Computed values

Ni [Im-3m] by r²SCAN → total magnetic moment per atom 0.61 μB per atom [measured: Ni (bcc, Im-3m): saturation moment per atom 0.52 μB (film, grown on GaAs(100), thickness up to 3.5 nm)]
Ag₂NaPSe₄ [I4̄2m] by r²SCAN+rVV10 → in-plane (ab) electron effective mass 0.19 m0, electron effective mass along the c axis 0.21 m0
AlZnNi₃Ca [P2/m] by MACE-MPA-0 (machine-learned potential) → bulk modulus 95 GPa
Cd₃PCl₃ [Pnma] by r²SCAN+rVV10 → V/N 25.7 Å³ per atom [measured: Cd3PCl3 (P-3m1): volume 25.71 Å³/atom (diffraction)]
AlNi₁₂Ge₃ [P4/mmm] by r²SCAN → Js 0.11 T, spin polarization at EF -70 %
ScBeRbSe₃ [Cmcm] by r²SCAN+rVV10 → electron band mass 0.79 m0
UO3 [P-3m1] by r²SCAN+rVV10 → formation energy per atom -3.12 eV atom⁻¹ [measured: UO3 (orthorhombic): formation enthalpy -1223.8 kJ/mol (298 K)]
CuCs₂Cl₄ [Pnma] by DFT-LDA → Cu spin magnetic moment ms 0.44 μ_B